With HSE06, we obtain for F₂MgMn₂O₈P₂ (P-1) a calculated lowest direct bandgap of 3.39 eV. Calculations on CrRh₆W (P4/mmm) with r2SCAN yield a density of states at the Fermi level with spin-orbit coupling of 0.80 per eV per atom and a cohesive energy with SOC of 5.53 eV/atom. Calculations on the 99Ru nuclear gamma resonance (NGR) spectrum of AlRu₂Sn (Fm-3m) with r2SCAN yield an isomeric shift of ruthenium referred to Ru metal of -0.63 mm/s and a nuclear quadrupole coupling constant of ruthenium of 0.00 mm/s. Calculations on UPtAl (P-62m) with r2SCAN yield a partial DOS of U 6d states at EF per eV and U atom of 0.36, a partial DOS of U 5f states at EF per eV and U atom of 1.02, a partial DOS of Pt 5d states at EF per eV and Pt atom of 0.10 and a partial DOS of Al 3p states at EF per eV and Al atom of 0.14. With r2SCAN, we obtain for ordered Na₂Mg₀.₅Cd₀.₅Pb (P-6m2) a density of states at the Fermi level with spin-orbit coupling of 0.04 per eV per atom. With r2SCAN, we obtain for Ag₂N₄O₈Pd (P2₁/c) a stiffness matrix element C11 of 44.2 GPa, a stiffness matrix element C12 of 33.0 GPa, a stiffness matrix element C13 of 17.4 GPa, a stiffness matrix element C22 of 56.6 GPa, a stiffness matrix element C23 of 18.0 GPa and a stiffness matrix element C33 of 26.1 GPa. With r2SCAN, we obtain for the 119Sn nuclear gamma resonance (NGR) spectrum of Pt₂SbSnSr (P4/nmm) a Sn isomer shift relative to CaSnO₃ or SnO₂ of 1.66 mm/s, a nuclear quadrupole splitting of Sn of 0.76 mm/s, a principal component of the electric field gradient at the tin site of -9.21 ×10²¹ V/m² and a Sn-site field-gradient asymmetry parameter of 0.00. With r2SCAN, we obtain for Ag₅La₂Zn₃ (C2) an enthalpy of formation of -0.2 eV/atom. With HSE06+D3, we obtain for MnV2O4 (Fd-3m) (remark: D3 may have made this false) a Mn spin moment of 3.99 μ_B and a V spin moment of 1.54 μ_B. In the lab, it shows an ordered moment of 4.2 μB (for Mn, roughly, at 5 K, by neutron diffraction, on a powder) and an ordered moment of 1.3 μB (for V, roughly, at 5 K, by neutron diffraction, on a powder). With PBEsol, we obtain for Pb₅SrTe₆ (P-31m) an enthalpy of formation of -0.5 eV/atom. With r2SCAN, we obtain for In₃K₃O₈Pt (R-3m) a conduction-band density-of-states effective mass of 2.0 m0, a 300 K effective density of conduction-band states NC of 6.9e+19 cm^-3, a splitting between the lowest and second-lowest conduction bands of 0.77 eV, a hole effective mass mh* of 2.5 m0, a density-of-states mass md* for holes of 4.2 m0 and an effective density of states at the valence band edge at 300 K of 2.1e+20 cm^-3. With r2SCAN+rVV10, we obtain for Cl₄CsPbRb (I4mm) a conduction-band density-of-states effective mass of 0.99 m0, a 300 K effective density of conduction-band states NC of 2.5e+19 cm^-3, a splitting between the lowest and second-lowest conduction bands of 0.00 eV, a hole effective mass mh* of 0.39 m0, a density-of-states mass md* for holes of 1.2 m0 and an effective density of states at the valence band edge at 300 K of 3.1e+19 cm^-3. Calculations on interstitial Y in Y2MoO3(SeO3)3 (P-1) (in the growth that favours it most) with r2SCAN with HSE06 band edges yield a formation energy in the +3 charge state with the Fermi level at the valence band maximum of -1.66 eV, a formation energy in the +1 charge state with the Fermi level at the valence band maximum of 2.35 eV and a formation energy in the 0 charge state with the Fermi level at the valence band maximum of 5.63 eV. With r2SCAN, we obtain for Pt₂Si₂Zn (C2/m) a Pt 5d orbital occupancy per atom of 9.0, a DOS-weighted average of E − EF over occupied Pt 5d states of -4.46 eV, a Zn 3d orbital occupancy per atom of 10, a DOS-weighted average of E − EF over occupied Zn 3d states of -7.59 eV, a Si 3p orbital occupancy per atom of 2.9 and a DOS-weighted average of E − EF over occupied Si 3p states of -4.68 eV. With r2SCAN, we obtain for ordered Cs₁.₅K₀.₅CrO₄ (P-3m1) an electron mass m* in the basal (ab) plane of 7.1 m0 and an effective mass of electrons along the crystallographic c axis of 4.3 m0. Calculations on Ba₂GaO₅Y (P2₁/c) with r2SCAN yield a conduction-band density-of-states effective mass of 0.52 m0, a 300 K effective density of conduction-band states NC of 9.3e+18 cm^-3, a splitting between the lowest and second-lowest conduction bands of 0.40 eV, a hole effective mass mh* of 6.7 m0, a density-of-states mass md* for holes of 9.7 m0 and an effective density of states at the valence band edge at 300 K of 7.5e+20 cm^-3.